First-principles data

| compound | symmetry | case | method | calculated energy band gap [eV] | experiment |
|---|---|---|---|---|---|
| RbLaF4 | P4/mmm | - | DFT-r2SCAN | 7.0 | - |
| ErPtP | F-43m | - | DFT-r2SCAN | 0.0 | - |
| Mg2SSe | I41/amd | - | GW (G0W0 from HSE06) | 3.9 | - |
| ordered GaP0.8As0.2 | I-4m2 | - | DFT-HSE06 | 2.2 | GaP0.8As0.2 (alloy, F-43m): band gap = 2.2 eV (300 K) |
| Ru4Fe2NiAl7 | C2/m | - | HISS | 0.0 | - |
| Ag2Hg2P2Se3S5 | P1 | - | DFT-HSE06 | 2.2 | - |
| TiMoN2 | Pmmn | - | r²SCANh | 0.0 | - |
| Zn12WMo11O48 | C2 | - | r²SCANh | 3.4 | - |
| C6H2F4 | P21/c | - | DFT-HSE06 | 4.9 | - |
| NiSCl | Pmmn | - | DFT-HSE06 | 0.2 | - |
| BaCo2Ga2 | I4/mmm | - | DFT-PBEsol | 0.0 | - |
| beta-B2O3 | Cmc21 | - | DFT-HSE06 | 10.6 | B2O3 (amorphous): optical gap = 7.2 eV (UV absorption edge) |
| Cd3S2Se | Imm2 | - | GW (G0W0 from HSE06) | 2.2 | - |
| AgTeI(010) surface | C2/m | t_film = 10.5 Å | DFT-HSE06 | 0.0 | - |
| HfZrCoNi | Amm2 | under biaxial strain of +1% in the (001) plane | DFT-HSE06 | 0.0 | - |
| La2MgTiO6 | R-3 | - | DFT-HSE06 | 5.0 | - |
| CdAl4As4Se | Cm | - | DFT-HSE06 | 2.4 | - |
| Ca4Zn2N2AsP | Pm | on the lattice of Sr4Zn2N2AsP | mBEEF | 1.1 | - |
| PoPBr | P3m1 | - | HSE06+D3(BJ) | 0.4 | - |
| C7H7BF3KO | Pca21 | - | DFT-HSE06 | 5.0 | - |
| Ti4MoCN2 | P-6m2 | - | mBEEF | 0.0 | - |
| Mg3GeSe4 | I-42m | - | DFT-HSE06 | 1.8 | - |
| Fr6I2Br3 | C2/m | - | DFT-HSE06 | 0.0 | - |
| cubic Ag3PO4 | - | - | DFT-PBEsol | 0.1 | - |